According to r2SCAN meta-GGA, AlHf<sub>3</sub> (P6<sub>3</sub>/mmc) has an elastic constant (C11) of 179 GPa, an elastic constant (C12) of 87.3 GPa, an elastic constant (C13) of 64.7 GPa, an elastic constant (C33) of 226 GPa and an elastic constant (C44) of 72.8 GPa.

According to PET-MAD-S 1.6 (machine-learned potential), scandium sesquitelluride (Sc<sub>2</sub>Te<sub>3</sub>) (R-3c) has a volume of 30.7 Å³ per atom. As measured, Sc2Te3 (Fddd) has a volume of 29.41 Å³/atom (298 K, diffraction).

At the r2SCAN meta-GGA level, α-samarium sesquisulfide shows a vibrational free energy (50 K) of 33 meV/atom, a vibrational free energy (100 K) of 30 meV/atom, a vibrational free energy (200 K) of 12 meV/atom, a vibrational free energy (298 K) of -16 meV/atom, a vibrational free energy (600 K) of -145 meV/atom and a vibrational free energy (1000 K) of -375 meV/atom.

At the HSE06 hybrid DFT level, Cd<sub>2</sub>MgTe<sub>4</sub>Zn (P3m1) shows a calculated band gap of 1.87 eV.

According to r2SCAN meta-GGA, Cs2Na3LiBiAs (No. 6) has a volume of 35.8 Å³ per atom.

According to r2SCAN meta-GGA, SrRhIrSi2 (I-4m2) has a plasma frequency of 4.22 eV, a rms Fermi velocity of 7.11 ×10⁵ m/s, a resistivity times mean free path of 20.4 ×10⁻¹⁶ Ω m², a lowest plasma frequency of 3.70 eV, a highest plasma frequency of 5.10 eV and a resistivity times mean free path along best axis of 15.7 ×10⁻¹⁶ Ω m².

According to r2SCAN meta-GGA, Sr2AgAuP2 (P-6m2) has a sunlight absorbed by an opaque piece of 63 %, a daylight through a 10 nm film of 32 %, a width of hyperbolic range of 0.00 eV and a mean interband ε2 from 800 to 2500 nm of 4.5.

At the HSE12+SOC level, Ca2Al3Ga5 (C222) shows a calculated band gap of 0.00 eV.

At the r2SCAN meta-GGA level, C<sub>2</sub>NZr<sub>6</sub> (C2/m) shows a bulk modulus of 131 GPa.

According to HSE06+BSE, CaCdF<sub>2</sub>H<sub>2</sub>O<sub>2</sub> (Pm) has a binding energy of the lowest direct exciton of 1.138 eV, an energy of the lowest bright exciton of 3.920 eV and a refractive index at 589 nm with excitons of 1.670.

At the r2SCAN meta-GGA level, Ca3MgO (Pm-3m) shows a field gradient Vzz (Ca) of -2.68 ×10²¹ V/m², a field gradient's asymmetry (Ca) of 0.00, a quadrupole coupling size (Ca) of 2.65 MHz, a highest NQR line (Ca) of 0.568 MHz, a field gradient Vzz (Mg) of 0.00 ×10²¹ V/m² and a field gradient Vzz (O) of 0.00 ×10²¹ V/m².

According to DFT-LDA, NpOs<sub>2</sub>Si<sub>2</sub> (I4/mmm) has a density of states within about 0.2 eV of the Fermi level of 2.294 states/eV per atom, a spin polarisation near the Fermi level of 74.40 % and a largest spin moment on one atom of 3.235 μB.

At the r2SCAN meta-GGA level, KLi6BiO6 (R-3m) shows a hole mass (in the ab plane) of 1.8 m_e and a hole mass (along c) of 1.4 m_e.

At the r2SCAN + SOC level, electron transport in CaSr<sub>5</sub>Te<sub>6</sub> (C2/m) shows a highest power factor over relaxation time (300 K) of 10 ×10¹⁰ W/(m K² s), a highest power factor over relaxation time (600 K) of 27 ×10¹⁰ W/(m K² s) and a highest power factor over relaxation time (900 K) of 47 ×10¹⁰ W/(m K² s).

At the HSE06 + SOC level, AlAs0.5625P0.4375/Al0.625Ga0.375As0.9375P0.0625 on GaAs(001) shows an electron barrier from the first layer into the second of 0.393 eV, a hole barrier from the first layer into the second of -0.344 eV, a calculated first layer's gap of 1.91 eV and a calculated second layer's gap of 1.96 eV.

According to r2SCAN meta-GGA, AgCO2 (P21/c) has a volume of 12.2 Å³ per atom. As measured, AgCO2 (P21/c) has a volume of 12.44 Å³/atom (300 K, diffraction).

At the r2SCAN meta-GGA level, Al<sub>6</sub>CrHf (P4/mmm) (spin spiral, turn angle 120°) (remark: doubtful) shows a volume of 15.8 Å³ per atom.

According to r2SCAN meta-GGA, BaYCu10 (Pmmm) has an interband ε2 (3 eV) of 8.2 and an interband ε2 (5 eV) of 6.1.

At the HSE06 hybrid DFT level, AlH<sub>5</sub>Sr (Pbcm) shows a calculated least direct gap of 4.37 eV and a calculated band gap with spin-orbit coupling of 3.85 eV.

At the r2SCAN+DMFT at 600 K with U = 4 eV and a fixed double counting level, NiPd<sub>6</sub>Sb (Fm-3m) (u: 4.0, double counting: fixed, bands: r2scan, kelvin: 600) shows a magnetic ions' share of the states at the poorer edge of the gap by DMFT, taken as 0 if there is no gap or a wide band sets it of 0.00 %.

At the MACE-MPA-0 (machine-learned potential) level, O<sub>8</sub>SiSn<sub>6</sub> (F-43m) shows a bulk modulus of 25 GPa.

At the r2SCAN+D3 level, rock-salt ytterbium(II) sulfide shows a formation energy of -2.52 eV per atom. As measured, it has a formation enthalpy of -97.9 kcal/mol (298 K).

At the HSE06 hybrid DFT level, Sn on Ge's site next to a vacancy of Si in zinc-blende SiGe (F-43m) (an ordered alloy) shows a transition level above valence band (+1/0) of 0.10 eV, a transition level below conduction band (+1/0) of 0.99 eV, a transition level above valence band (0/-1) of 0.42 eV, a transition level below conduction band (0/-1) of 0.67 eV, a transition level above valence band (-1/-2) of 0.65 eV and a transition level below conduction band (-1/-2) of 0.44 eV.

At the HSE06 hybrid DFT level, CuTaO3 (R-3c) shows a calculated least direct gap of 2.14 eV and a calculated band gap with spin-orbit coupling of 2.06 eV. In the lab, it shows a band gap of 2.23 eV (powder, diffuse reflectance).

According to r2SCAN + SOC, electron transport in Al<sub>10</sub>Ba<sub>3</sub>O<sub>20</sub>Pd (C2/m) (remark: The electrons are so heavy that they may hop rather than move in bands, which the calculation assumes) has a Seebeck coefficient at 900 K (doping 1e+18 per cm³) of -782 μV/K, a Seebeck coefficient at 900 K (doping 1e+19 per cm³) of -584 μV/K, a Seebeck coefficient at 900 K (doping 1e+20 per cm³) of -385 μV/K and a Seebeck coefficient at 900 K (doping 1e+21 per cm³) of -188 μV/K.

At the r2SCAN meta-GGA level, BaFe<sub>4</sub>O<sub>7</sub> (P6<sub>3</sub>/m) shows a density of 4.99 g/cm³ and a cohesive energy of 5.36 eV/atom.

At the r2SCAN+rVV10 level, SrCaMgP2 (Cmc21) shows an energy above hull of 0.0 meV/atom, a cohesive energy of 3.89 eV/atom and a density of 2.89 g/cm³.

According to SevenNet-0 (machine-learned potential), Br<sub>6</sub>CdRh (R-3) has a lowest optical phonon at the zone centre (negative if imaginary) of 38.51 cm⁻¹.

According to DSH, PbS<sub>4</sub>Sn<sub>2</sub>Zn (Cm) has a calculated widest gap near the Fermi level of 1.788 eV and a calculated gap between filled and empty levels of 1.788 eV.

At the r2SCAN meta-GGA level, GaInO<sub>5</sub>Sn (P2/m) shows a bulk over shear modulus of 2.43, a longitudinal sound speed of 6.25 km/s, a transverse sound speed of 3.23 km/s, a mean sound speed of 3.61 km/s, a Debye temperature of 459 K and a minimum lattice thermal conductivity of 1.3 W/(m K).

At the r2SCAN meta-GGA level, dilute substitutional F on the B site (F<sub>B</sub>) in CuAl2-type iron hemiboride (remark: with a chemical potential of -0.73 eV for the replaced atom) shows a heat of solution from its element of 0.77 eV.

At the r2SCAN meta-GGA level, λ-Fe<sub>2</sub>W shows a rms displacement along one axis at 298 K (W) of 0.060 Å and a rms displacement along one axis at 298 K (Fe) of 0.058 Å.